DFT results

According to r²SCAN, Zr5Si3N (No. 193) has a superconducting gap Δ of 0.081 meV, a λ_L of 90 nm, a coherence length of 670 nm, an electronic heat capacity coefficient renormalised by electron-phonon coupling of 9.9 mJ/(K² mol of formula units), a spin-summed Fermi-level DOS of 0.32 per eV per atom and a ħω_p of 2.7 eV.
At the HSE level, Fe_Si in melt-quenched amorphous N18.18O45.45Si36.36 (remark: this method missed its lab check in oxides; a learned potential made the glass; HSE06 spreads holes too much in silica) shows a 1σ site-to-site variation in the vertical trap level above E_V, charge state change 0 to -1 of 0.49 eV and a 1σ site-to-site variation in the vertical trap level above E_V, charge state change -2 to -1 of 1.02 eV.
At the r2SCAN+rVV10 level, P-3m1 ZrSe2(0001) with a P3221 SiO2(01-11) overlayer shows a shortest film–substrate distance of 2.03 Å.
At the r2SCAN+rVV10 level, P63mc CdSe(11-20) with a P2/c GdTaO4(010) overlayer shows a work of separation per unit area of 0.630 J m⁻², a shortest film–substrate distance of 2.35 Å and an interfacial dipole of -0.342 eV.
According to r²SCAN, Sm2ReO5 (P4/n) has a ρ_calc of 8.77 g/cm3 and a signed distance to the hull of all other phases (positive above) of -27 meV atom⁻¹.
According to GGA-PBEsol, the (110) surface of ErPd2In (Fm-3m) (9.4 Å film) has a net spin moment of 0.64 Bohr magnetons per atom.
At the r²SCAN level, ordered Sr1.5Ca1.5Pd2 (No. 38) shows a stiffness coefficient c11 of 54.6 GPa, a stiffness coefficient c12 of 29.1 GPa, a stiffness coefficient c13 of 28.8 GPa, a stiffness coefficient c22 of 65.4 GPa, a stiffness coefficient c23 of 23.9 GPa and a stiffness coefficient c33 of 70.9 GPa.
According to r²SCAN, KCuRuF6 (No. 5) has a volume per atom of 15.9 A^3/atom.
At the r²SCAN level, Bi2Mo3O12 (No. 14) shows a minimum Mo–O interatomic distance of 1.70 Å and a minimum Bi–O interatomic distance of 2.17 Å.
At the r2SCAN+rVV10 shifted to the HSE06 gap level, Sr2NI (R-3m) shows a refractive index extrapolated to infinite wavelength of 2.21, a high-frequency dielectric constant ε_∞ of 4.90, an optical constant n at 589 nm of 2.35, a Δn (long-wavelength limit) of 0.055, an optical birefringence at 589 nm of 0.067 and an Abbe number of 11.
According to HSE, Cs2NaLuF6 (No. 225) has a calculated band-gap energy of 9.03 eV.
At the r²SCAN level, Cu7Al (No. 225) shows a small-sphere absorption in water over the 400–700 nm range of 28 μm²/μm³ and a small-sphere absorption in water over the 700–1350 nm range of 1.4 μm²/μm³.
According to GGA-PBEsol, a 2D sheet of IrCo3Te8 (No. 12) (number of layers: 1) has an E_vac − E_F of 4.74 eV.
According to r2SCAN shifted to the HSE06 gap, Ca11Mn2N10 (No. 8) has a calculated blueshift of the absorption onset from the bandgap of 0.01 eV, an E_onset (direct absorption, α = 10/μm) of 3.34 eV, an optical absorption coefficient for vertical transitions at a wavelength of 589 nm of 0.21 per μm and a theoretical maximum power conversion efficiency of a 0.5 μm thick solar cell from direct absorption of 23.9 %.
According to HSE06 + SOC, hole-type charge carriers in Ba2HfTe2S2 (No. 139) has a Seebeck coefficient at 900 K and a carrier concentration of 1e+18 cm⁻³ of 9 μV/K, a Seebeck coefficient at 900 K and a carrier concentration of 1e+19 cm⁻³ of 333 μV/K, a Seebeck coefficient at 900 K and a carrier concentration of 1e+20 cm⁻³ of 200 μV/K and a Seebeck coefficient at 900 K and a carrier concentration of 1e+21 cm⁻³ of 84 μV/K.
According to r²SCAN, Na2Rh2GeS6 (No. 12) has a volume per atom of 19.4 A^3/atom.
At the r²SCAN level, ordered Sc0.5Ga0.5N (No. 129) shows a volume per atom of 10.6 A^3/atom.
According to r²SCAN, geikielite (MgTiO3) (No. 148) has a bulk modulus of 179 GPa. In experiments on it, the bulk modulus is 161 GPa (single crystal, high-pressure single-crystal X-ray diffraction).
At the r2SCAN+rVV10 level, the (100) surface of Zr3Co3CuSnBi2 (Imm2) (no spin) shows a surface energy per unit area of 1.76 J m⁻².
According to MACE-MPA-0 (machine-learned potential), GePb3 (Pmmn) has a volume per atom of 37.5 A^3/atom.
According to r2SCAN+rVV10, Cs2NaErCl6 (No. 225) has a lattice vibrational free energy at 50 K of 22 meV atom⁻¹, a lattice vibrational free energy at 100 K of 14 meV atom⁻¹, a lattice vibrational free energy at 200 K of -15 meV atom⁻¹, a lattice vibrational free energy at 298 K of -55 meV atom⁻¹, a lattice vibrational free energy at 600 K of -221 meV atom⁻¹ and a lattice vibrational free energy at 1000 K of -501 meV atom⁻¹.
According to r²SCAN, neutral V_Na (site 1 of 2) in Na3MoCl6 (No. 163) (supercell of 40 atoms) has a total spin moment m_s of the cell of 11 μ_B and a largest local magnetic moment (spin contribution) of 2.294 μ_B.
According to r²SCAN, LaTiCo (No. 129) (remark: metallic, and in good metals electrons carry most of the heat) has a bulk/shear modulus ratio of 3.24, a longitudinal acoustic velocity of 4.18 km s⁻¹, a sound velocity v_T (shear mode) of 1.95 km s⁻¹, an average sound velocity of 2.20 km s⁻¹, a θ_Debye of 242 K and an amorphous limit of the lattice thermal conductivity of 0.62 W/(m K).
At the r²SCAN level, a crystalline Mo3Ta gate on a-HfO2, with 2 O/nm² at the interface (remark: a learned potential made the glass; this method failed its lab check) shows an effective work function of 3.901 eV.
At the r2SCAN+rVV10 shifted to the HSE06 gap level, K2LiVSe4 (No. 70) shows a refractive index extrapolated to infinite wavelength of 2.34, a high-frequency dielectric constant ε_∞ of 5.48, an optical constant n at 589 nm of 2.87, a Δn (long-wavelength limit) of 0.095, an optical birefringence at 589 nm of 0.663 and an E_onset (direct absorption, α = 1/μm) of 2.12 eV.
At the r2SCAN+rVV10 level, C4H4BaO6 (No. 14) shows a 5p-projected electron count per Ba site in the occupied bands of 6.0, a DOS-weighted average of E − E_VBM over occupied Ba 5p states of -10.18 eV, a 1s-projected electron count per H site in the occupied bands of 0.5, a DOS-weighted average of E − E_VBM over occupied H 1s states of -5.73 eV, a 2p-projected electron count per C site in the occupied bands of 2.2 and a DOS-weighted average of E − E_VBM over occupied C 2p states of -5.58 eV.
According to r²SCAN, Mn3Ni4Al (No. 139) has a Ni magnetic moment of 0.79 μ_B and an Al magnetic moment of -0.05 μ_B.
According to r²SCAN, Pd3Pt3Ge2 (No. 47) has an optical dielectric constant (real part, 633 nm) of 14 and an imaginary part of the dielectric function at 633 nm of 44.
According to r2SCAN+SOC, VPt2Se5Te (No. 156) has a density of states N(E) averaged over approximately E_F ± 0.2 eV of 0.386 states/eV per atom, a largest local magnetic moment (spin contribution) of 1.794 μ_B and a magnitude of the largest atomic orbital magnetic moment of 0.061 μ_B.
At the r²SCAN level, the (11-20) face of CrWN2 (No. 160) (film 8.5 angstroms in thickness) (remark: not the ground state) shows an average nearest-neighbor distance of 2.040 Å, a distance between the top and bottom atomic planes of the slab of 7.691 Å and a closest atom–atom distance of 1.938 Å.
According to r2SCAN+rVV10, As10Te3 (No. 166) has a 4s-projected electron count per As site in the occupied bands of 1.8, a band center ε_4s − E_F of occupied As states of -11.25 eV, a 4p-projected electron count per As site in the occupied bands of 3.2, a band center ε_4p − E_F of occupied As states of -4.27 eV, a 5s-projected electron count per Te site in the occupied bands of 1.9 and a band center ε_5s − E_F of occupied Te states of -11.75 eV.
At the r²SCAN level, Sr4ZrGe3O12 (No. 229) shows a net spin moment of 0.00 Bohr magnetons per atom.